r²SCAN+rVV10 gives glassy Si26Y10.1O57.5N6.4 (remark: a learned potential made the glass) a density of 3.34 g/cm^3.
DFT-r2SCAN gives Fe2MoB4 (Immm, no. 71) a real dielectric function ε1(633 nm) of 6.7 and an imaginary dielectric function ε2(633 nm) of 25.
r²SCAN+D4 predicts that pilsenite (Bi4Te3) has a formation enthalpy of -0.20 eV/atom.
DFT-r2SCAN predicts that brookite TiO2 (Pbca, no. 61) has a mean CLTE (100 K) of 2.2 ppm/K, a mean CLTE (200 K) of 4.7 ppm/K, a mean CLTE (300 K) of 6.1 ppm/K, a mean CLTE (400 K) of 6.9 ppm/K, a mean CLTE (500 K) of 7.3 ppm/K and a mean CLTE (700 K) of 7.7 ppm/K. Experimentally, it has a linear thermal expansion coefficient of 11 10⁻⁶/K (brookite, polycrystal).
r²SCAN+rVV10 gives amorphous Ta51Ti28Al16Nb5 oxide (remark: a learned potential made the glass; this method failed its lab check; its conductivities tend to be low) a κAF at 600 K of 0.949 W m⁻¹ K⁻¹.
r²SCANh gives Be4B6O13 (I-43m, no. 217) an atomic volume of 7.3 Å3/atom.
DFT-r2SCAN gives ZnLiAs (P4/nmm, no. 129) a density of 4.69 g/cm^3, a decomposition energy (negative if stable) of 75 meV per atom and a cohesive energy of 2.52 eV/atom. In experiments on ZnLiAs (zincblende, F-43m), the density is 4.58 g/cm³.
r²SCAN+rVV10 gives Ca4O5H2 (P-3m1, no. 164) a H-site Vzz of 4.43 ×10²¹ V/m², an EFG asymmetry (H) of 0.00, an abs(CQ) for H of 0.306 MHz and a highest nuclear quadrupole resonance frequency of hydrogen of 0.230 MHz.
r²SCAN + SOC predicts that conduction electrons in beta-Ba3YB3O9 has a Seebeck coefficient (1e+18 cm⁻³ doping, 600 K) of -707 uV/K, a Seebeck coefficient (1e+19 cm⁻³ doping, 600 K) of -508 uV/K, a Seebeck coefficient (1e+20 cm⁻³ doping, 600 K) of -312 uV/K and a Seebeck coefficient (1e+21 cm⁻³ doping, 600 K) of -128 uV/K.
DFT-HSE06 gives GaP(110) with a Si3Ge(112) [diamond structure (110)] overlayer (remark: not checked against measurements) a valence band offset of Si3Ge with respect to GaP of 0.69 eV and a conduction band offset of Si3Ge with respect to GaP of -0.69 eV.
r²SCAN + SOC gives conduction electrons in SrBa2O3 (Fddd, no. 70) a Seebeck coefficient (1e+18 cm⁻³ doping, 300 K) of -519 uV/K, a Seebeck coefficient (1e+19 cm⁻³ doping, 300 K) of -323 uV/K, a Seebeck coefficient (1e+20 cm⁻³ doping, 300 K) of -142 uV/K and a Seebeck coefficient (1e+21 cm⁻³ doping, 300 K) of -33 uV/K.
r²SCAN+rVV10 predicts that CH6ClNO (Pbcm, no. 57) has an average C Bader charge of 0.27 e, an average H Bader charge of 0.31 e, an average O Bader charge of -0.76 e, an average N Bader charge of -0.63 e and an average Cl Bader charge of -0.75 e.
r²SCAN+U shifted to the HSE06 gap gives VCsHP3O10 (C2/c, no. 15) a direct optical absorption onset E_onset at 1 μm⁻¹ of 5.14 eV, a calculated absorption edge offset above Eg of 1.68 eV, a direct optical absorption onset E_onset at 10 μm⁻¹ of 5.31 eV, a direct contribution to the absorption coefficient at 589 nm of 0.00 per μm and an ideal PCE at 0.5 μm absorber thickness (direct transitions only) of 0.0 %.
DFT-r2SCAN predicts that Mg2ZrN2 (P-3m1) has an electrical resistivity along the a axis at 300 K of 12 μΩ cm and a resistivity ρc at T = 300 K of 82 μΩ cm.
r²SCAN+U predicts that CaMo2O4 (Fd-3m) (at 600 K) has a median free path of the heat carriers of 26 nm, a median heat-carrier speed of 2.9 km/s and a median relaxation time of heat-carrying phonons of 7.9 ps.
DFT-r2SCAN gives AlAgLa2 (Pmm2, no. 25) an average La Bader charge of 1.09 e, an average Ag Bader charge of -1.22 e and an average Al Bader charge of -0.96 e.
r²SCAN+rVV10 gives Cs2NaMg2H7 (I4/mmm) an energy above the convex hull of 39 meV per atom, a cohesive energy of 2.21 eV/atom and a density of 3.08 g/cm^3.
PBE0 gives a vacancy of O next to interstitial H in hexagonal La2O3 (P-3m1) a pairing energy (positive = bound) for (V_O–H_i)^{•••} formed from V_O^{••} + H_i^{•} of -0.33 eV and a pairing energy (positive = bound) for (V_O–H_i)′′′ formed from V_O′′ + H_i′ of 0.22 eV.
DFT-r2SCAN gives Ge substituting for Nb (GeNb) in cation-ordered rock-salt NbLi3O4 (sublattice concentration 1/4) an a of 8.333 Å, a mean dopant-site bond length (CN = 3) of 1.853 Å and a change in cell volume per atom of -1.868 %.
DFT-r2SCAN gives AlSr5 (P4/mmm, no. 123) (remark: metallic, and in good metals electrons carry most of the heat) a Pugh's ratio B/G of 1.30, a longitudinal wave speed cL of 3.42 km/s, a S-wave velocity VS of 2.11 km/s, a Debye velocity of 2.32 km/s, a θD of 191 K and an amorphous limit of the lattice thermal conductivity of 0.33 W m⁻¹ K⁻¹.
DFT-r2SCAN predicts that Ba8ZrTi7O24 (I4mm) has a max. electronic part of the linear EO coefficient r of 1.77 pm/V.
r²SCAN+rVV10 gives a RuO2(100)/Nb5Te4(110) stack an ideal work of separation of 1.69 J m-2, a d_min (film–substrate) of 1.83 Å and a ΔΦ (RuO2 relative to Nb5Te4) of 1.87 eV.
DFT-r2SCAN gives Au(001)/GaAs(001) interface with Ge on the Ga site (2D concentration of 1.56×10¹⁴ atoms per cm²) (remark: an idealized interface; this method failed its lab check on Si and Ge) a ΔSBH for electrons (doped − undoped) of -0.13 eV.
r²SCAN+U gives TlFeP2O8 (C2/m, no. 12) a maximum integrated spin magnetization within an atomic sphere of 4.00 μ_B.
DFT-r2SCAN predicts that D019 Ir3Mo (+1.5% uniaxial deformation along [1-100]) has a mean strain normal to the load axis of -0.354 %.
DFT-HSE06 predicts that scheelite-type NaIO4 (I41/a) has a high-frequency dielectric constant of 2.84, a refractive index (RI) of 1.69, a birefringence magnitude of 0.038, a normal-incidence reflectivity from ε∞ of 0.065 and an electronic polarizability of 7.60 Å³ per formula unit. In experiments on it, the refractive index is 1.705 (powder, at 589 nm, in the basal plane, grain immersion in white light).
r²SCAN + SOC gives half-Heusler NiZrGe (F-43m, no. 216) (remark: The undoped crystal's own electrons and holes change the coefficient by 10 μV/K or more up to 10¹⁸ per cm³ at 600 K and up to 10¹⁹ at 900 K, and the second set's often at heavier doping and lower temperature too. Those values, of which some even have their sign reversed, hang on the gap, and on giving electrons and holes the same relaxation time. HSE06 gives these bands a gap of 0.82 eV) a S_undoped(600 K) of -118 uV/K and a S_undoped(900 K) of -114 uV/K.
DFT-r2SCAN predicts that CaMn2As2 (I4/mmm) has an n-type DOS effective mass of 1.3 m_e, an effective density of states for electrons at T = 300 K of 3.9e+19 cm^-3, a separation between the lowest conduction band and the next one of the same spin of 0.46 eV, a hole effective mass mh* of 0.82 m_e, a valence band DOS mass of 2.4 m_e and an effective density of states for holes at T = 300 K of 9.1e+19 cm^-3.
r²SCAN+rVV10 predicts that HgCdS2 (R-3m) has a hole effective mass in the ab plane of 0.80 m_e and a mh* along c of 0.59 m_e.
r²SCAN+rVV10 gives Bi3PtTe (P2_1/m, no. 11) a wavelength of the dip in R(λ) of 510 nm and a dip reflectance of 58 %.
DFT-HSE06 predicts that ordered InTe0.5Se0.5 (P-6m2, no. 187) has a calculated direct band gap of 0.70 eV.
DFT-PBEsol predicts that the (10-10) wurtzite MnSe surface (d_slab = 14.3 Å) (remark: not the ground state) has a surface energy per unit area of 0.42 J m-2.